DFT results

LiH3Se2O6 [Pc] / r²SCAN / calculated Eg 4.8 eV [experiment: optical gap 4.9 eV (single crystal, 298 K, approximate value, optical absorption edge)]
monoclinic Cu2GeS3, under uniaxial strain of +0.8% in the [001] direction / HSE06 / calculated Eg 1.2 eV [experiment: unstrained Cu2GeS3 (Cc): band gap 1.59 eV (exciton photoluminescence)]
AlFe5Si4 [P4/mmm] / HSE06 / calculated Eg 0.0 eV
K3Pm3ZrS8 [R-3m] / HSE06 (remark: 4f levels left out) / calculated Eg 2.7 eV
Fe3O16P2 [C2/m] / HSE06 / calculated Eg 0.0 eV
C7H14AgF3O3S4Si [P21] / HSE06 / calculated Eg 4.7 eV
K3U2Se6 [R-3c] / r²SCAN+rVV10 / calculated Eg 0.6 eV
RhK3O4 [P-1] / HSE06 / calculated Eg 2.3 eV
cubic ZrOS / GW (G0W0@r²SCAN) / calculated Eg 3.8 eV
Cr [Im-3m] / optPBE-vdW / calculated Eg 0.0 eV [experiment: band gap 0 eV (bcc, a metal, no gap)]
Ni3Pd3AgBi [Amm2], no spin / HSE06 / calculated Eg 0.0 eV
K2ScSbTe3S [Pm], +1.2% uniaxial strain along [001] / optB88-vdW / calculated Eg 1.5 eV
K2MnGeCl6 [P-1] / HSE06 / calculated Eg 3.8 eV
Pd8In, (110) film, about 12 Å thick ({100} on the underlying cubic axes), with Cu for the outermost Pd / HSE06 / calculated Eg 0.0 eV
PH2F3 [Cmcm], under an applied pressure of 1.5 GPa / GLLB-SC / calculated Eg 10.7 eV
Ir3ZnBa4O12 [R-3m] / HSE06 / calculated Eg 0.6 eV
Sn2NiMgO6 [R3], FM state / r²SCAN / calculated Eg 2.2 eV
CS2 [Cmce] / LDA (remark: doubtful: it relaxed to a cell whose proportions differ from the given one's by over 8%) / calculated Eg 2.2 eV
AgAsSe3F6 [C2/m] / HSE06 / calculated Eg 2.7 eV
ordered InSbS1.5Te1.5 [P2/m], [100], [010] shear strain component = +2.4% / LDA / calculated Eg 0.0 eV
CaTiSiO5 [C2/c] / revPBE+D3 / calculated Eg 3.1 eV
ordered Mg0.25Cd0.75Se0.5Te0.5 [Cmm2] / PBEsol / calculated Eg 0.8 eV
YbP5 [P21] / HSE06 / calculated Eg 0.4 eV
cubic CuLaO3 / r²SCAN / calculated Eg 0.1 eV
Gd2Co7-type Co7La2 / r²SCAN / calculated Eg 0.0 eV
zircon VGdO4 / HSE06 / calculated Eg 4.5 eV
AlIn4CuO8 [F-43m] / r²SCAN / calculated Eg 0.0 eV
Mo2Sm2O7 [I41/a] / r²SCAN+U (remark: 4f levels left out) / calculated Eg 0.8 eV
InTe2 [P-3m1] / HSE06 / calculated Eg 0.0 eV
PdAgLi2F6 [P1] / HSE06 / calculated Eg 2.3 eV
CuP2 [C2/c] / HSE06 / calculated Eg 0.0 eV [experiment: CuP2 (P21/c): band gap 1.51 eV (optical absorption edge at room temperature)]
In3Ru [P42/mnm], structure from r2SCAN relaxation / G0W0@HSE06 / calculated Eg 0.6 eV